formula; space group; case; theory; remark; result; experiment
BeCoI4; I-4; -; r2SCAN+U+rVV10; -; magnetic moment per atom 0.0 μ_B/atom; -
Ti₂Sm₂O₅S₂; I4/mmm; nitrogen replacing sulfur; r2SCAN with HSE06 band edges; further charges may be stable; "zero-phonon line (ZPL) for electron capture at q = 0 1.73 eV; relaxation energy E_rel (electron capture, initial charge 0) 0.84 eV; ⟨ħω⟩ (e⁻ capture, initial q = 0) 54 meV; lower bound on the electron–phonon coupling strength (Huang–Rhys S) for electron capture at defect charge 0 15.6; photoluminescence peak energy for radiative recombination of a conduction-band electron with the defect in charge state 0 0.89 eV"; -
CuMn₂Zr₃; P4/mmm; -; DFT-r2SCAN; -; "unscreened plasma frequency 4.46 eV; RMS Fermi velocity 4.29 ×10⁵ m/s; electrical resistivity times electron MFP 11.2 ×10⁻¹⁶ Ω m²; ω_p,min 3.32 eV; largest intraband plasma frequency 4.94 eV; best-axis ρλ 9.04 ×10⁻¹⁶ Ω m²"; -
Al4Ga; I4/m; -; MACE-MPA-0 (machine-learned potential); -; B_0 77 GPa; -
Bi4GeSe7; P-3m1; Bi vacancy, site 2d at 1/3 2/3 0.15, in the growth that favours it most; r2SCAN+rVV10 with HSE06 band edges; By its imaginary polar vibration the perfect crystal would distort at 0 K, and these numbers are for the undistorted form; "formation energy (charge +1, Fermi level at VBM) 1.34 eV; formation energy (charge -3, Fermi level at VBM) 1.96 eV"; -
ScRh4Al3; P4/mmm; -; DFT-r2SCAN; -; "stiffness coefficient c11 327 GPa; stiffness coefficient c12 118 GPa; stiffness coefficient c13 145 GPa; stiffness coefficient c33 291 GPa; stiffness coefficient c44 102 GPa; stiffness coefficient c66 107 GPa"; -
LiTl3Mo2O8; P63mc; -; DFT-r2SCAN; -; "electric field gradient V_zz at Li 0.034 ×10²¹ V/m²; (V_xx − V_yy)/V_zz at the Li site 0.00; magnitude of e²qQ/h at the Li site 0.033 MHz; highest ν_NQR(Li) 0.017 MHz"; -
Tl2USb2S6; P-1; -; r2SCAN+rVV10; -; ΔE_f -0.8 eV/atom; -
RuHo₂B₆; Pbam; neutral vacancy on the holmium sublattice, 4g position, fractional coordinates 0.06, 0.13, 0, Ho-rich chemical potential; DFT-r2SCAN; -; defect formation enthalpy ΔH_f 4.5 eV; -
Sn₃IrY₄; Pmm2; -; DFT-r2SCAN; -; "stiffness coefficient c11 104 GPa; stiffness coefficient c12 67.4 GPa; stiffness coefficient c13 50.7 GPa; stiffness coefficient c22 105 GPa; stiffness coefficient c23 45.1 GPa; stiffness coefficient c33 146 GPa"; -
Al4Sn3Ta3S20; P1; -; DFT-r2SCAN; -; ΔE_f -0.9 eV/atom; -
Bi₂Mn₂Ca; P3̄m1; at a temperature of 300 K; r2SCAN+rVV10; -; "phonon thermal conductivity 4.6 W m⁻¹ K⁻¹; κ_L (isotopically pure) 4.6 W m⁻¹ K⁻¹; lattice thermal conductivity at a crystallite size of 100 nm 3.1 W m⁻¹ K⁻¹; phonon thermal diffusivity 3.2 mm²/s; constant-volume volumetric heat capacity ρc_v 1.45 MJ/(m³ K); anharmonic linewidth/frequency (heat-capacity-weighted, %) 1.1"; -
LaSr₅Se₆; C2/m; -; r2SCAN+rVV10; -; "unscreened plasma frequency 2.53 eV; RMS Fermi velocity 5.62 ×10⁵ m/s; electrical resistivity times electron MFP 43.8 ×10⁻¹⁶ Ω m²; ω_p,min 2.43 eV; largest intraband plasma frequency 2.68 eV; best-axis ρλ 39.4 ×10⁻¹⁶ Ω m²"; -
IrSc electrode on a-Al₂O₃; -; -; DFT-r2SCAN; "a learned potential made the glass; this method failed a lab check: effective work function on HfO₂"; gate electrode EWF 3.61 eV; -
Ca₄GeP₄; P4₂/nmc; oxygen replacing phosphorus; r2SCAN with HSE06 band edges; -; "(+1/0) charge transition level above the VBM 0.59 eV; (+1/0) charge transition level below the CBM 0.22 eV; (0/−1) charge transition level above the VBM 0.71 eV; (0/−1) charge transition level below the CBM 0.10 eV"; -
zinc blende CdTe; -; complex of chlorine replacing tellurium and chlorine replacing tellurium; DFT-r2SCAN; the host may rearrange around Cl_Te–Cl_Te(0); (+2/0) charge transition level above the VBM 0.98 eV; -
Rh₂RuTa; P4/mmm; -; DFT-r2SCAN; -; "dip position in the reflection spectrum 700 nm; reflectivity at the dip 52 %"; -
1T-SnSe₂; P3̄m1; -; r2SCAN+rVV10; -; LTC in the direction of easiest heat flow at 300 K from the phonon Boltzmann equation at the r2SCAN level 9.73 W m⁻¹ K⁻¹; -
MgCdSn2P4; I-4; -; r2SCAN+rVV10; -; "phonon cutoff frequency 378 cm-1; highest zone-centre LO frequency 378 cm-1; centroid of the phonon DOS 218 cm-1; Debye temperature θ_D from the average phonon frequency 418 K; largest frequency gap in the phonon band structure 58 cm-1; ZPVE 40.6 meV/atom"; -
Be₂MgKF₈; P1̄; -; DFT-r2SCAN; -; "E_hull 62 meV/atom; cohesive energy of the solid 4.64 eV/atom; density 2.64 g/cm3"; -
ZrPbO₃; Amm2; uniaxial [001] strain of -0.75%; r2SCAN+SOC; -; average volume per atom 15 Å³/atom; unstrained ZrPbO3 (Amm2): volume 14.36 Å³/atom (diffraction)
ZnMg₅O₆; C2/m; -; DFT-r2SCAN; -; "mean onsite force constant of the magnesium atoms 188 N/m; mean onsite force constant of the zinc atoms 150 N/m; mean onsite force constant of the oxygen atoms 191 N/m"; -
Sc2N; R-3m; -; DFT-r2SCAN; -; "ρλ along the worst axis 428 ×10⁻¹⁶ Ω m²; current spin polarisation P 14 %"; -
LaTa3O9; C2/m; F on O's site, site 4i at 0.32 0 0.0; DFT-HSE06; -; "(+1/0) charge transition level above the VBM 3.79 eV; (+1/0) charge transition level below the CBM 0.00 eV"; -